hexagonal lutetium(III) hydroxide (Lu(OH)3)
functional: r2SCAN, harmonic
r2SCAN first phonon gap ω_top/ω_bottom (no gap = 1): 4.35
E_ZPE (r2SCAN): 166.1 meV per atom
r2SCAN phonon entropy S_ph(298 K): 104.3 J/(mol K)

AlNbTi2 [No. 225]
functional: PBEsol, quasi-harmonic to first order, at constant pressure
isobaric heat capacity C_p at room temperature (PBEsol): 95.2 J/(mol K)

AlPmSr2O5 [No. 99]
functional: PBEsol, quasi-harmonic to first order, at constant pressure
isobaric heat capacity C_p at room temperature (PBEsol): 185.4 J/(mol K)

Ga2PtK [No. 166], element: K
functional: PBEsol, harmonic, at constant volume
PBEsol harmonic phonon heat capacity C_V at 298 K: 96.4 J/(mol K)

Cs2Se (caesium selenide) [No. 225]
functional: a learned potential, harmonic, on a structure that the potential relaxed and DFT didn't
MLIP ratio of the top to the bottom of the first phonon gap (1 if gapless): 1.22
MLIP zero-point energy E_ZPE: 12.5 meV per atom
S_vib (298 K, MLIP): 166.8 J/(mol K)

TiNb3C4 [Pm-3m]
functional: PBEsol
average linear thermal expansion coefficient at room temperature: 5.317 10⁻⁶/K
Gruneisen gamma at room temperature: 1.768
C_p at room temperature: 146.24 J/(mol K)
S_298.15: 124.48 J/(mol K)

Sc3BSe6 [P63/m], element: B
functional: a learned potential, harmonic, at constant volume, on a structure that the potential relaxed and DFT didn't
MLIP harmonic C_V(298 K): 224 J/(mol K)

M'-yttrium tantalate (YTaO4) [No. 13]
functional: PET-OMAD-S (machine-learned potential)
wavenumber of the lowest-lying optical phonon at the Brillouin zone centre (negative if imaginary): 119.2 cm^-1
average linear thermal expansion coefficient at room temperature: 8.136 10⁻⁶/K
Gruneisen gamma at room temperature: 1.331
C_p at room temperature: 115.68 J/(mol K)
S_298.15: 115.74 J/(mol K)
observed: standard entropy = 115.6 J/(mol K) (M' monoclinic, powder, 298 K, cryogenic heat capacity measurements); YTaO4 (C2/c): linear thermal expansion coefficient = 10 10⁻⁶/K (polycrystal, 298 to 1673 K, push-rod dilatometry)

Ti2BiKO6 [No. 25]
functional: PET-MAD, quasi-harmonic to first order, at constant pressure (on a structure that the potential relaxed and DFT didn't)
C_p at room temperature (MLIP): 201 J/(mol K)

LiLaS2 [P3m1]
functional: a learned potential, harmonic, at constant volume, on a structure that the potential relaxed and DFT didn't
MLIP harmonic C_V(298 K): 91.2 J/(mol K)

Co2BeO4 [No. 227]
functional: r2SCAN+U, harmonic
ratio of upper to lower edge of the lowest phonon band gap (r2SCAN+U, 1 if no gap): 1
zero-point energy (r2SCAN+U): 94.6 meV per atom
vibrational entropy at 298 K (r2SCAN+U): 70.0 J/(mol K)

Bi2Mg2Ca [No. 164], at 1 GPa
functional: PBEsol
wavenumber of the lowest-lying optical phonon at the Brillouin zone centre (negative if imaginary): 58.12 cm^-1
average linear thermal expansion coefficient at room temperature: 13.88 10⁻⁶/K
CTE perpendicular to c at room temperature: 12.29 10⁻⁶/K
linear thermal expansivity along c at room temperature: 17.07 10⁻⁶/K
Gruneisen gamma at room temperature: 1.280
C_p at room temperature: 120.95 J/(mol K)

Ca2Pd3PtAs3 [Imm2]
functional: PBEsol, quasi-harmonic to first order, at constant pressure
isobaric heat capacity C_p at room temperature (PBEsol): 218.7 J/(mol K)

BeLiSb [No. 129]
functional: PBEsol
average linear thermal expansion coefficient at room temperature: 22.30 10⁻⁶/K
CTE perpendicular to c at room temperature: 15.92 10⁻⁶/K
linear thermal expansivity along c at room temperature: 35.06 10⁻⁶/K
Gruneisen gamma at room temperature: 1.321
C_p at room temperature: 67.59 J/(mol K)
S_298.15: 84.15 J/(mol K)

Au3RbS2 [No. 164], element: Rb
functional: a learned potential, harmonic, on a structure that the potential relaxed and DFT didn't
MLIP ratio of the top to the bottom of the first phonon gap (1 if gapless): 2.53
MLIP zero-point energy E_ZPE: 26.3 meV per atom
S_vib (298 K, MLIP): 273.0 J/(mol K)
centroid of the Rb partial VDOS from a machine-learned force field (MLFF): 57 cm^-1
one-dimensional root-mean-square displacement of rubidium at 298 K (MLIP): 0.183 Å

B2 RhSc [No. 221]
functional: PET-OMAD-S (machine-learned potential)
average linear thermal expansion coefficient at room temperature: 10.11 10⁻⁶/K
Gruneisen gamma at room temperature: 1.758
C_p at room temperature: 47.50 J/(mol K)
S_298.15: 63.00 J/(mol K)

Cd4B6O13 [No. 217], element: Cd
functional: r2SCAN, harmonic
r2SCAN first phonon gap ω_top/ω_bottom (no gap = 1): 1.06
E_ZPE (r2SCAN): 102.2 meV per atom
r2SCAN phonon entropy S_ph(298 K): 324 J/(mol K)
Cd phonon band center from r2SCAN: 135 cm^-1
r²SCAN average force constant of cadmium: 175 N/m
r2SCAN rms vibrational amplitude of Cd per Cartesian direction at 0 K: 0.0371 Å

PdH (palladium hydride) [No. 156], element: H
functional: a learned potential, harmonic, on a structure that the potential relaxed and DFT didn't
MLIP ratio of the top to the bottom of the first phonon gap (1 if gapless): 1.34
MLIP zero-point energy E_ZPE: 79.9 meV per atom
S_vib (298 K, MLIP): 45.6 J/(mol K)
centroid of the H partial VDOS from a machine-learned force field (MLFF): 730 cm^-1
one-dimensional root-mean-square displacement of hydrogen at 298 K (MLIP): 0.219 Å

B2 IrAl [Pm-3m]
functional: PET-OMAD-S (machine-learned potential)
average linear thermal expansion coefficient at room temperature: 8.412 10⁻⁶/K
Gruneisen gamma at room temperature: 2.066
C_p at room temperature: 45.30 J/(mol K)
S_298.15: 55.18 J/(mol K)

LiHF2 (lithium hydrogen difluoride) [No. 166]
functional: PET-OMAD-S (machine-learned potential)
wavenumber of the lowest-lying optical phonon at the Brillouin zone centre (negative if imaginary): 159.5 cm^-1
average linear thermal expansion coefficient at room temperature: 37.49 10⁻⁶/K
CTE perpendicular to c at room temperature: 49.97 10⁻⁶/K
linear thermal expansivity along c at room temperature: 12.53 10⁻⁶/K
Gruneisen gamma at room temperature: 1.559
C_p at room temperature: 68.12 J/(mol K)
observed: heat capacity = 70.16 J/(mol K) (298.15 K, National Bureau of Standards evaluation of calorimetric data)

Li3NaCl4 [No. 121]
functional: r2SCAN, harmonic
r2SCAN first phonon gap ω_top/ω_bottom (no gap = 1): 1.13
E_ZPE (r2SCAN): 38.8 meV per atom
r2SCAN phonon entropy S_ph(298 K): 247.2 J/(mol K)

CaF2 (calcium fluoride) [No. 189]
functional: PET-OMAD, quasi-harmonic to first order, at constant pressure (on a structure that the potential relaxed and DFT didn't)
C_p at room temperature (MLIP): 71.4 J/(mol K)
observed: CaF2 (fluorite, Fm-3m): heat capacity = 66.6 J/(mol K) (273 K)

rocksalt lithium chloride (LiCl) [No. 225]
functional: PBEsol
average linear thermal expansion coefficient at room temperature: 40.93 10⁻⁶/K
C_p at room temperature: 48.96 J/(mol K)
S_298.15: 57.28 J/(mol K)
observed: linear thermal expansion coefficient = 43 10⁻⁶/K (273 K), heat capacity = 12 cal/(mol K) (298 K), standard entropy = 59 J/(mol K) (cubic)

rock-salt CaO [Fm-3m], at 12 GPa
functional: PBEsol
average linear thermal expansion coefficient at room temperature: 7.285 10⁻⁶/K
Gruneisen gamma at room temperature: 1.352
C_p at room temperature: 40.66 J/(mol K)
S_298.15: 35.08 J/(mol K)
observed: CaO (Fm-3m) at ambient pressure: linear thermal expansion coefficient = 13 10⁻⁶/K (mean value up to 1200 C), Grüneisen parameter = 1.35 (300 K), heat capacity = 42.8 J/(mol K); CaO (cubic, Fm-3m) at ambient pressure: standard entropy = 38.1 J/(mol K) (298 K)

TaAs (tantalum arsenide) [No. 43]
functional: PBEsol
average linear thermal expansion coefficient at room temperature: 5.936 10⁻⁶/K
Gruneisen gamma at room temperature: 1.500
C_p at room temperature: 46.70 J/(mol K)
S_298.15: 60.64 J/(mol K)

GaScY2N4 [No. 166]
functional: PBEsol
C_p at room temperature: 164.72 J/(mol K)
S_298.15: 161.92 J/(mol K)
long-wavelength index of refraction (isotropic average): 3.229

NbNaS2 [No. 194]
functional: PBEsol
wavenumber of the lowest-lying optical phonon at the Brillouin zone centre (negative if imaginary): 52.88 cm^-1
average linear thermal expansion coefficient at room temperature: 11.20 10⁻⁶/K
CTE perpendicular to c at room temperature: 8.176 10⁻⁶/K
linear thermal expansivity along c at room temperature: 17.25 10⁻⁶/K
Gruneisen gamma at room temperature: 1.331
C_p at room temperature: 88.84 J/(mol K)

GaCu2Ta [No. 225]
functional: PBEsol
wavenumber of the lowest-lying optical phonon at the Brillouin zone centre (negative if imaginary): 151.5 cm^-1
average linear thermal expansion coefficient at room temperature: 12.55 10⁻⁶/K
Gruneisen gamma at room temperature: 2.250
C_p at room temperature: 99.40 J/(mol K)
S_298.15: 156.96 J/(mol K)

GaBP2 [No. 160]
functional: PET-OMAD-S (machine-learned potential)
S_298.15: 75.48 J/(mol K)

AgBiSe2 (silver bismuth selenide) [No. 164]
functional: a learned potential, harmonic, at constant volume, on a structure that the potential relaxed and DFT didn't
MLIP harmonic C_V(298 K): 98.0 J/(mol K)

PdRu [No. 123]
functional: PBEsol
average linear thermal expansion coefficient at room temperature: 9.853 10⁻⁶/K
Gruneisen gamma at room temperature: 2.734
C_p at room temperature: 50.50 J/(mol K)
S_298.15: 67.74 J/(mol K)

Ta3TiC4 [P4/mmm]
functional: PBEsol
wavenumber of the lowest-lying optical phonon at the Brillouin zone centre (negative if imaginary): 115.0 cm^-1
average linear thermal expansion coefficient at room temperature: 5.149 10⁻⁶/K
CTE perpendicular to c at room temperature: 5.393 10⁻⁶/K
linear thermal expansivity along c at room temperature: 4.661 10⁻⁶/K
Gruneisen gamma at room temperature: 1.785
C_p at room temperature: 146.96 J/(mol K)